NaTaWH6 (F-43m) / r2SCAN / volume per atom: 8.1 Å3/atom
orthorhombic Al2Mg (Immm, no. 71) / anisotropic Eliashberg theory in PBEsol / superconducting critical temperature T_c (anisotropic Migdal–Eliashberg): 1.4 K
monoclinic chromium trichloride / r²SCAN+rVV10 / calculated minimum direct energy gap: 2.44 eV [lab value: optical gap = 3.1 eV (monoclinic layered, optical transmission)]
monoclinic WNbTe4 (Cm, no. 8), atomically thin sheet, number of layers: 1 / PBE+D3(BJ) / cleavage energy E_cl: 0.68 J/m^2
tetragonal InAlB2Sb4 (P-4m2, no. 115), superlattice with 2/2 periodicity / MACE-MPA-0 (machine-learned potential) (remark: doubtful: it relaxed to a cell whose proportions differ from the given one's by over 8%) / heat of formation: 0.26 eV/atom
tetragonal AlBiO3 (I4/mcm, no. 140) / SevenNet-0 (machine-learned potential) / volume per atom: 11.0 Å3/atom
cubic Sn3SbP4 (Pm-3m, no. 221) / r2SCAN / heat of formation: 0.04 eV/atom
rhombohedral Pb2Ag3Li3 (R3m, no. 160) / r2SCAN / volume per atom: 19.1 Å3/atom
tetragonal Nb2W3 (I4/mmm, no. 139) / revPBE / DOS within ~0.2 eV of E_F: 0.532 states/eV per atom
monoclinic RhCoSe4 (P2/m, no. 10) / r2SCAN / volume per atom: 18.5 Å3/atom
Zr (Fm-3m) / PBEsol / DOS within ~0.2 eV of E_F: 1.421 states/eV per atom / mean magnitude of the group velocity on the Fermi surface: 5.105 10⁵ m/s / Hill-averaged shear modulus G_H: 31.71 GPa / isotropic Young's modulus in the Voigt–Reuss–Hill (VRH) scheme: 85.68 GPa / stiffness matrix element C11: 117.8 GPa / stiffness matrix element C12: 84.77 GPa [lab value: Zr (hcp, P63/mmc): shear modulus = 35 GPa, Young's modulus = 96 GPa]
monoclinic Mo2FeMgO8 (P2, no. 3) / r²SCAN+U / crystal density: 5.02 g/cc
cubic KClO3 (Berthollet's salt) (P213, no. 198) / PBE / calculated band gap: 5.70 eV [lab value: KClO3 (P21/m): band gap = 8.0 eV (reflection and photoemission yield spectra)]
monoclinic ordered Cd0.75Hg0.25Te (Cm, no. 8) / PBEsol / average distance between Te and its 4 nearest neighbours: 2.815 Å
tetragonal FePrSi3(100) surface (I4mm, no. 107), spin-unpolarized / r2SCAN / γ_surf: 1.42 J/m^2
CrB-type nickel monoboride, ε_biax = -1.6% in the (100) plane / r2SCAN / DOS within ~0.2 eV of E_F: 0.272 states/eV per atom / mean magnitude of the group velocity on the Fermi surface: 4.693 10⁵ m/s / intraband plasma frequency ω_p (isotropic average): 4.867 eV / mean ρ_0 × λ over crystal directions: 11.81 10⁻¹⁶ Ω m² / ΔE vs. the undeformed cell: 5.662 meV atom⁻¹ / average in-plane normal stress (+ tensile, − compressive): -7.516 GPa
trigonal VTi2CN2 (P3m1, no. 156) / PET-MAD-S 1.6 (machine-learned potential) / bulk modulus B: 260 GPa
monoclinic Mn2NaKO4 (Pm, no. 6) / r²SCAN+U+rVV10 / maximum local magnetic moment: 3.32 μB / μ_0M_s: 0.00 T / magnetic energy difference ΔE = E_other − E_FM (lowest-energy other order): -58 meV per magnetic atom
orthorhombic CrCs2Br4 (Cmce, no. 64) / r²SCAN+U+rVV10 / calculated band gap: 1.25 eV
rhombohedral Tl(IO3)3 (thallic iodate) (R-3, no. 148) / r²SCAN+rVV10 / static dielectric constant κ: 14.8
triclinic AlBi4B11S24 (P1, no. 1) / r²SCAN+rVV10 / magnetization M: 0.00 μB/atom
monoclinic TaAgCs2S4 (C2, no. 5), start: r²SCAN / G0W0@r²SCAN / lowest direct E_g^QP (G0W0 from r2SCAN): 4.24 eV / minimum direct gap minus fundamental gap from G0W0 on top of r2SCAN: 0.09 eV
tetragonal AlNiCoTa (P4mm, no. 99), at the lattice parameters of TaRuNiAl / LDA / calculated band gap: 0.00 eV
triclinic Mn4Cr2Li7P6 (P1, no. 1) / r2SCAN / maximum local magnetic moment: 3.74 μB / μ_0M_s: 0.00 T / Fermi-level spin polarization magnitude: 0.0 %